{"formula": "rhombohedral CdSe2Sn", "sg": "R-3m", "xc": "TPSS", "remark": "doubtful: the gap is so narrow that the bands may be crossed or inverted", "calculated smallest direct gap [eV]": 0.459}
{"formula": "hexagonal close-packed Ti", "observed": "volume 17.64 Å³/atom (diffraction)", "xc": "GGA-PBEsol", "cell volume per atom [A^3/atom]": 16.7}
{"formula": "tetragonal BaCaO6Zr2", "sg": "P42mc", "xc": "r²SCAN", "E_form [eV per atom]": -3.56}
{"formula": "rhombohedral CuFeSe2", "sg": "R3m", "xc": "r2SCAN+rVV10", "largest atom-resolved magnetic moment [μB]": 3.33, "μ0M [T]": 0.00, "magnitude of the spin polarisation P at the Fermi energy [%]": 0.0, "energy of the lowest non-ferromagnetic order relative to the ferromagnetic state [meV per magnetic atom]": -292.5}